DFT results

Within r2SCAN + SOC, C₆H₆N₂S (#14) is found to have a hole-band spin splitting of 0.00 meV, a linear spin-splitting coefficient for holes of 0.00 eV Å, a conduction band spin-splitting energy of 0.00 meV and a k-linear conduction-band spin-splitting coefficient of 0.00 eV Å.
Within r²SCAN, Nb2PdAl3 (P63/mmc) is found to have a plasma frequency of 2.80 eV, a Fermi-surface rms average of v_F of 4.45 ×10⁵ m/s, a ρλ of 29.8 ×10⁻¹⁶ Ω m², a lowest plasma frequency ω_p of 2.10 eV, a maximum plasma frequency of 3.83 eV and a ρ × λ (best axis) of 16.9 ×10⁻¹⁶ Ω m².
ZnMoO4 (I41/a) (at 12 GPa) was studied in PET-OMat-S (machine-learned potential), where its atomic volume equals 10 A^3/atom. In experiments on ZnMoO4 (P-1) at ambient pressure, the volume is 14.27 Å³/atom (diffraction).
Within LDA, cristobalite-type PNO (#24) is found to have an atomic volume of 12 A^3/atom.
Within r²SCAN, BaMgAl3 (I-4m2) is found to have a shear modulus μ of 37.0 GPa, an elastic modulus (E) of 88.2 GPa, a negative ratio of transverse to axial strain of 0.19, a calculated density of 3.20 g/cm3, a K of 47.8 GPa and an A_U of 0.26.
PdCuAu6 (P4/mmm) was studied in r²SCAN, where its shear modulus μ equals 26.2 GPa, its elastic modulus (E) equals 74.6 GPa, its negative ratio of transverse to axial strain equals 0.42, its calculated density equals 17 g/cm3, its K equals 158 GPa and its A_U equals 0.97.
sodium aluminum gallium sulfide (Na₂AlGaS₄) (#121) was studied in WC, where its single-crystal elastic constant C33 equals 137.6 GPa, its single-crystal elastic constant C44 equals 15.06 GPa, its Poisson's ratio (Hill) equals 0.281, its polycrystalline longitudinal sound velocity equals 4.658 km/s, its polycrystalline shear wave velocity equals 2.570 km/s and its elastic Debye temperature θ_D equals 316.2 K.
Within r²SCAN, lanthanum holmium sulfide (LaHo₃S₆) (#11) is found to have a ratio of bulk modulus to shear modulus of 2.09, a longitudinal sound velocity of 4.69 km/s, a shear-wave speed c_s of 2.53 km/s, a Debye-averaged speed of sound of 2.83 km/s, a T_D of 293 K and a minimal lattice thermal conductivity (k_min) of 0.66 W m-1 K-1.